{"formula": "YFeS2", "sg": "I4122", "xc": "DFT-r2SCAN", "mass density [g/cm³]": 4.20, "atomization energy per atom [eV per atom]": 5.13}
{"formula": "U2Si", "sg": "P6/mmm", "xc": "DFT-r2SCAN", "mass density [g/cm³]": 15.72, "atomization energy per atom [eV per atom]": 5.29, "total density of states (TDOS) at EF [per eV per atom]": 1.56}
{"formula": "VS", "sg": "P63/mmc", "case": "double counting: following, kelvin: 600", "xc": "PBEsol+DMFT at 600 K, paramagnetic", "DMFT bandgap Eg in the PM phase [eV]": 0.4, "largest long-lived local moment of the paramagnet along a single axis from dynamical mean-field theory [μB]": 2.8, "largest unscreened (instantaneous) local moment along one axis within DMFT [μB]": 2.96}
{"formula": "Zr2Fe14Co3", "sg": "R-3m", "xc": "DFT-PBE", "net magnetization [μ_B/atom]": 1.88}
{"formula": "Fe2ZnAl5", "sg": "Pnnm", "case": "no spin", "xc": "DFT-r2SCAN", "mass density [g/cm³]": 4.27, "atomization energy per atom [eV per atom]": 3.71, "total density of states (TDOS) at EF [per eV per atom]": 0.853}
{"formula": "Mo3SeS3", "sg": "R-3", "xc": "a Pourbaix diagram (r2SCAN+rVV10, with tabulated energies of ions and oxides)", "fraction of non-O, non-H atoms dissolved or released as gas at pH 0 and 0 V [%]": 14, "volume ratio of oxygen-containing solid products to the parent phase at pH 0 and 0 V": 0.0, "ΔG_pbx (pH 0, 0 V) [eV per atom]": 0.27}
{"formula": "Hg2GeSe", "sg": "P-3m1", "xc": "r2SCAN+rVV10", "mean atomic volume [A^3/atom]": 24.5}
{"formula": "InAl2PAs2", "sg": "I-4m2", "case": "+1.5% biaxial strain in the (001) plane, other dimensions held", "xc": "DFT-PBEsol", "CBM effective mass [m_0]": 0.09}
{"formula": "zinc-blende ZnTe", "case": "+1.6% biaxial strain in the (001) plane, other dimensions held", "xc": "SevenNet-l3i5 (machine-learned potential)", "strain energy Es [meV/atom]": 4.404, "average of the two in-plane principal stresses (tension taken as positive) [GPa]": 1.445}
{"formula": "Ta4CrB3", "sg": "I4/mcm", "xc": "DFT-r2SCAN", "mass density [g/cm³]": 13.68, "atomization energy per atom [eV per atom]": 7.40, "total density of states (TDOS) at EF [per eV per atom]": 0.285}
{"formula": "TaNbC", "sg": "P3m1", "xc": "DFT-r2SCAN", "average DOS within approximately ±0.2 eV of the Fermi level [states/eV per atom]": 0.244, "mean Fermi speed [10⁵ m/s]": 4.095, "Hill shear modulus [GPa]": 131.3, "polycrystalline Young's modulus (Hill) [GPa]": 335.7, "second-order elastic constant C11 [GPa]": 461.1, "second-order elastic constant C12 [GPa]": 161.2}
{"formula": "CuAu-ordered AgInSe2", "sg": "P-4m2", "xc": "r2SCAN+rVV10", "heat of formation [eV per atom]": -0.49, "measured": "AgInSe2 (I-42d): formation enthalpy -241.8 kJ/mol"}
{"formula": "KAg2BaTe4", "sg": "I4mm", "xc": "DFT-r2SCAN", "modulus of rigidity (G) [GPa]": 14, "tensile modulus [GPa]": 37}
{"formula": "NdTbO3", "sg": "P3m1", "case": "compare: mixture", "xc": "RPBE", "remark": "4f levels left out", "RPBE equilibrium volume [A^3/atom]": 15.35, "RPBE enthalpy of formation ΔHf at 0 K [eV per atom]": -3.199}
{"formula": "Na2(N3)Cl", "sg": "R-3m", "xc": "DFT-r2SCAN", "net magnetization [μ_B/atom]": 0.00}
{"formula": "NaSr3SbO6", "sg": "R-3c", "xc": "DFT-r2SCAN", "mass density [g/cm³]": 5.23, "energy above the convex hull of competing phases [meV/atom]": -73, "atomization energy per atom [eV per atom]": 4.95}